Calculated properties

Compound  Space group  Case  expt.  Theory  Result
Ra2FeO3I  P4/nmm  -  -  r2SCAN+U  cell volume per atom 22.4 A^3/atom
GdMgTl2  P4/mmm  -  -  DFT (r2SCAN)  heat of formation -0.33 eV per atom
BaAsSe3  P21/c  interstitial H  -  r2SCAN+rVV10, against HSE06's band edges  donor level below the CBM 1.06 eV; acceptor level of interstitial hydrogen above the valence-band maximum 1.35 eV; min(ET − EV, EC − ET) for the deepest defect level 1.06 eV
La4N3HF2  Pm  -  -  DFT (LDA)  calculated E_gap 1.32 eV
ZnSiN2  R3m  -1.5% biaxial strain in the (0001) plane  -  PBE+D3(BJ)  cell volume per atom 10.3 A^3/atom
IrO2  P4_2/mnm  at 4.5 GPa  IrO2 (P42/mnm) at ambient pressure: volume = 10.68 Å³/atom (diffraction)  DFT (r2SCAN)  cell volume per atom 10.5 A^3/atom
FeRuP4  P2_1/c  -  -  DFT (r2SCAN)  net magnetization 0.00 Bohr magnetons per atom
Hf2Si4C5  R-3m  on the lattice of Ta2Si4C5  -  rVV10  electronic density of states near the Fermi level (within about 0.4 eV) 0.192 states/eV per atom